Measured properties

composition	cell volume (lab-measured)
SnH12C6N2Cl4O2 (P-1, Z = 2, 120 K, diffraction)	666.4 Å³, or 12.34 Å³ per atom
CuY (CsCl type, Pm-3m, Z = 1)	42.04 Å³, or 21.02 Å³ per atom
Na2Ni8(CO3)6(OH)6(H2O)6 (kambaldaite, P63, Z = 1)	564.5 Å³, or 8.82 Å³ per atom
SmGe3Rh5 (P63/m, 108 atoms per cell, diffraction)	1742 Å³, or 16.13 Å³ per atom
(NH4)2CuCl4(H2O)2 (tetragonal, P42/mnm, 42 atoms per cell)	459.2 Å³, or 10.93 Å³ per atom
LiNbO3 (R3c, hexagonal axes, 30 atoms per cell, 297 K)	318.2 Å³, or 10.61 Å³ per atom
Co2ZrAl (Heusler, Fm-3m, 16 atoms per cell)	224.5 Å³, or 14.03 Å³ per atom
LaMg2Ni9 (R-3m, hexagonal axes, 36 atoms per cell, single crystal, single-crystal X-ray diffraction)	501.3 Å³, or 13.93 Å³ per atom
KSbF4 (Pmmn, 48 atoms per cell, diffraction)	854 Å³, or 17.79 Å³ per atom
LaSeF (P4/nmm, Z = 2, X-ray diffraction)	122.5 Å³, or 20.41 Å³ per atom
LaOFeAs (tetragonal, P4/nmm, 8 atoms per cell, X-ray powder diffraction)	142.6 Å³, or 17.83 Å³ per atom
LuCo3B2 (P6/mmm, Z = 1, diffraction)	64.64 Å³, or 10.77 Å³ per atom